First-principles data

InSnGeTe (No. 164) | r2SCAN+rVV10 | theoretical density: 5.60 g/cm^3 | energy relative to competing phases: 13 meV/atom | energy of cohesion: 3.38 eV atom⁻¹
rhombohedral LaAlO3 (R-3c), at 6 GPa | r²SCAN | cell volume per atom: 11 Å³/atom; vs experimental value: LaAlO3 (R-3c) at ambient pressure: volume = 10.85 Å³/atom (diffraction)
NbV2B6 (No. 166) | GGA-PBE | E_f: -0.7 eV atom⁻¹
LuInGa2O6 (No. 33) | r²SCAN | E_f: -2.5 eV atom⁻¹
Tl5O2Cl (Pm) | r²SCAN | electron effective mass: 0.31 m0
ordered Hf0.5Ti0.5O2 (No. 115), on the lattice of HfZrO4 | GGA-PBEsol | calculated VBM–CBM gap: 2.0 eV; vs experimental value: Hf0.5Ti0.5O2 (orthorhombic, Pbcn): optical gap = 3.42 eV (film, annealed, indirect allowed transition, XPS Hf:Ti 0.38:0.62, optical absorption)
YbWO4 (I41/amd) | GGA-PBE | theoretical density: 7.63 g/cm^3 | energy relative to competing phases: 24 meV/atom | energy of cohesion: 6.36 eV atom⁻¹
full-Heusler TiMnRh2 | r2SCAN+rVV10 | largest atomic magnetic moment: 3.97 Bohr magnetons | saturation magnetic polarisation J_s: 1.01 T | abs(P(E_F)): 21 % | lowest energy among non-FM spin configurations, referenced to FM: 84 meV per magnetic atom